NiAl3 [C2/m], +2% uniaxial strain along [100] | MEAM (force field) | atomic volume 14 Å³ per atom
TlNpVO6 [C2] | r2SCAN+U | atomic volume 18 Å³ per atom
rhombohedral RhPdO2 (rhodium palladium oxide) [R-3m], -1% [11-20] uniaxial strain | OFR2 | atomic volume 12 Å³ per atom
Cu5Cr2O10 [P-1] | r2SCAN+U | atomic volume 12 Å³ per atom
tetragonal intermetallic Nb4Pt5 [I4/mmm] | PET-OMat-S (machine-learned potential) | atomic volume 17 Å³ per atom
trigonal In4NAs3 [P3m1], +1% [0001] uniaxial strain | DFT (PBEsol) | atomic volume 25 Å³ per atom
CsKPaBr6 [P-31c] | r2SCAN+rVV10 | atomic volume 43 Å³ per atom
trigonal Sr24Hf5SiO36 [P-3] | DFT (r2SCAN) | atomic volume 15 Å³ per atom
triclinic intermetallic LaNiCu2 [P-1] | DFT (r2SCAN) | atomic volume 17 Å³ per atom
monoclinic intermetallic La6Ru2Au [C2/m] | DFT (r2SCAN) | atomic volume 28 Å³ per atom
V4NiGaC2 [P-6m2] | SevenNet-0 (machine-learned potential) | atomic volume 12 Å³ per atom
tetragonal GdNbO4 (gadolinium niobium oxide) [I41/amd] | SevenNet-0 (machine-learned potential) | atomic volume 16 Å³ per atom
tetragonal intermetallic TiIr2Zn [P4/mmm] | r2SCAN+SOC | atomic volume 14 Å³ per atom
triclinic Ag2AsCl5 [P1] | r2SCAN+rVV10 | atomic volume 24 Å³ per atom
triclinic C14H7O3N2Cl2F [P-1] | r2SCAN+D4 | atomic volume 11 Å³ per atom
vacancy-ordered double perovskite Cs2PtCl6 [Fm-3m] | r2SCAN+rVV10 | atomic volume 29 Å³ per atom [lab value: volume 29.41 Å³/atom (diffraction)]